DFT results

r²SCAN run on Ca1 Cu3 Sn2 (C2/m) finished: energy above the hull (EAH) = 70 meV/atom, E_coh per atom = 3.59 eV atom⁻¹, DOS at EF = 0.35 per eV per atom, bare electronic specific heat coefficient γ = 4.98 mJ/(mol K²), calculated density = 6.48 g/cm^3, formation energy E_f calculated with spin–orbit coupling (SOC) = -0.212 eV atom⁻¹
PBEsol+DMFT run on Ba1 Ni1 O6 Sb1 Sr1 (F-43m) finished: electronic heat capacity coefficient = 10.48 mJ/(mol K²)
PBEsol+DMFT run on Ga1 Ru2 Y3 (P4/mmm) finished: electronic heat capacity coefficient = 8.034 mJ/(mol K²)
r2SCAN+rVV10 run on La3PTe2 (C2/c) finished: energy above the hull (EAH) = 26 meV/atom, E_coh per atom = 5.41 eV atom⁻¹, DOS at EF = 0.48 per eV per atom, bare electronic specific heat coefficient γ = 6.78 mJ/(mol K²), calculated density = 6.16 g/cm^3, formation energy E_f calculated with spin–orbit coupling (SOC) = -1.862 eV atom⁻¹
r²SCAN run on Ir1 La8 Ni2 (C2/m) finished: energy above the hull (EAH) = 42 meV/atom, E_coh per atom = 4.63 eV atom⁻¹, DOS at EF = 0.91 per eV per atom, bare electronic specific heat coefficient γ = 23.6 mJ/(mol K²), calculated density = 6.71 g/cm^3, formation energy E_f calculated with spin–orbit coupling (SOC) = -0.268 eV atom⁻¹
PBEsol+DMFT run on Au1 V1 (P4/mmm) finished: electronic heat capacity coefficient = 19.440 mJ/(mol K²)
PBEsol+DMFT run on titanium disilicide (TiSi2) (Cmcm), in the unit cell of ZrSi2 finished: electronic heat capacity coefficient = 2.799 mJ/(mol K²); vs experiment: TiSi2 (Fddd): Sommerfeld coefficient = 3.36 mJ/(mol K²) (from 1.6 to 22 K, from the heat capacity, on a single crystal)
r²SCAN run on TiW (Pbcm) finished: energy above the hull (EAH) = 73 meV/atom, E_coh per atom = 6.31 eV atom⁻¹, DOS at EF = 1.25 per eV per atom, bare electronic specific heat coefficient γ = 5.88 mJ/(mol K²), calculated density = 11.89 g/cm^3, formation energy E_f calculated with spin–orbit coupling (SOC) = 0.028 eV atom⁻¹
r²SCAN run on Ag2 Ba1 Sn2 (I4/mmm) finished: CV,m at 50 K = 73.5 J/(mol K), CV,m at 100 K = 106.5 J/(mol K), CV,m at 200 K = 119.5 J/(mol K), CV,m at 298 K = 122.5 J/(mol K), CV,m at 600 K = 124.0 J/(mol K), CV,m at 1000 K = 124.5 J/(mol K)
r²SCAN run on Fe3Al13 (R3c) finished: energy above the hull (EAH) = 15 meV/atom, E_coh per atom = 3.95 eV atom⁻¹, DOS at EF = 0.42 per eV per atom, bare electronic specific heat coefficient γ = 15.8 mJ/(mol K²), calculated density = 3.77 g/cm^3
r²SCAN run on Al2 C2 Cr3 V1 (P3m1) finished: energy above the hull (EAH) = 48 meV/atom, E_coh per atom = 4.93 eV atom⁻¹, DOS at EF = 0.53 per eV per atom, bare electronic specific heat coefficient γ = 10.08 mJ/(mol K²), calculated density = 5.16 g/cm^3
r²SCAN run on Cu1 Fe2 Pt3 (P4/mmm) finished: energy above the hull (EAH) = 30 meV/atom, E_coh per atom = 5.35 eV atom⁻¹, DOS at EF = 0.60 per eV per atom, bare electronic specific heat coefficient γ = 8.46 mJ/(mol K²), calculated density = 15.29 g/cm^3, formation energy E_f calculated with spin–orbit coupling (SOC) = -0.287 eV atom⁻¹